Crystal, Space group, Case, Functional, Result, expt.
Th2IrC2, I4/mmm, -, vdW-DF3-opt2, ΔE_f -0.50 eV per atom, -
Bi2InTe3Cl3, R-3, -, r2SCAN+rVV10, net magnetic moment μ 0.00 μB/atom, -
Ti2MnRh, Fm-3m, "double counting: fixed, kelvin: 600", "PBEsol+DMFT at 600 K with a fixed double counting, paramagnetic", "PM-state E_gap (DMFT) 0.0 eV; DMFT mass enhancement 1/Z 1.2; linear specific-heat coefficient γ (DMFT, per f.u.) 3.1 mJ/(mol K²); largest long-lived local moment of the paramagnet along a single axis from dynamical mean-field theory 0.1 μ_B; largest equal-time local moment ⟨m_z²⟩^(1/2) from dynamical mean-field theory (DMFT) 1.86 μ_B", -
"beryllium-doped GaSb with a dopant concentration of 10^18.85 cm⁻³, grown at 600 °C and anion share 0.5", -, -, VASP (PBEsol), decimal logarithm of the hole number density per cubic centimetre 19.43; compensating charge density (log10 of the value in cm⁻³) 14.11; dopant chemical potential relative to saturation -0.479 eV, -
HfWC, P3m1, -, PBEsol, density of states within about 0.2 eV of the Fermi energy 0.363 states/eV per atom; average Fermi velocity 2.249 10⁵ m/s; arithmetic mean of the Voigt and Reuss shear moduli 114.7 GPa; E_VRH 298.0 GPa; C11 438.1 GPa; C12 160.6 GPa, -
Ca2Mg3Al, P63/mmc, -, r2SCAN, ΔE_f -0.18 eV per atom, -
ScZr3Ni2, Pmc21, -, r2SCAN, solar absorptance α_s (flat surface) 45 %; quasi-static Q_LSPR (−ε_1/ε_2) at 633 nm 0.00; reflectivity at 633 nm 51 %; luminous transmittance in daylight (10 nm film) 25 %; 633 nm reflectivity contrast between light polarizations 11 points; mean interband contribution to Im ε between 800 and 2500 nm 36.9, -
Li6NiCl8, Fm-3m, -, MACE-MPA-0 (machine-learned potential), bulk elastic modulus 32 GPa, -
InGaP2, P-4m2, with the lattice vectors of InGaAs2, LDA, calculated energy gap 0.24 eV, InGaP2 (phase not stated): band gap 1.83 eV (p-type layer in tandem cell)
VS (vanadium monosulfide), P63/mmc, -, PBE, modulus of rigidity 118.4 GPa; elastic modulus (E) 287 GPa, -
YWN3, Pna21, -, r2SCAN, calculated energy gap 1.55 eV, -
Ag2BaSnSe4, I222, -, PBE, cell volume per atom 29.4 Å³ per atom, "volume 27.81 Å³/atom (298 K, diffraction)"